Formula & Space group & Case & measured & Theory & Average volume per atom [Å³/atom] \\
\hline
hcp ruthenium & - & +1.5% [0001] uniaxial strain & unstrained Ru (P63/mmc): volume 13.55 Å³/atom (diffraction) & EAM (force field) & 14.0 \\
C₄H₈N₂O₅ & P2₁/c, No. 14 & - & volume 9.04 Å³/atom (150 K, diffraction) & r2SCAN+rVV10 & 8.4 \\
SnZnSe₂ & R3m, No. 160 & pressure: 1 GPa & - & vdW-DF2 & 30.4 \\
ScMg₂Ag & Cmcm, No. 63 & - & - & r2SCAN & 21.2 \\
AgAu2PSe4 & I-42m & - & - & r2SCAN & 24.7 \\
LiHf₂N₃ & P3̄m1, No. 164 & - & - & r2SCAN & 11.4 \\
Ag₂PtBr₅ & Cmcm, No. 63 & - & - & r2SCAN+rVV10 & 26.9 \\
Ti6ZnTe2 & P-62m & - & - & PET-OMAD-S (machine-learned potential) & 17.4 \\
CrB-type HfAl & - & - & - & r2SCAN & 18.8 \\
ZrPtS₂Se₂ & P3m1, No. 156 & - & - & r2SCAN+D3(BJ) & 22.0 \\
Al₄NSb₃ & I4̄2m, No. 121 & - & - & HSE03+SOC & 22.8 \\
chalcopyrite cadmium silicon phosphide & - & +0.75% (001) biaxial strain & - & MACE-MPA-0 (machine-learned potential) & 22.0 \\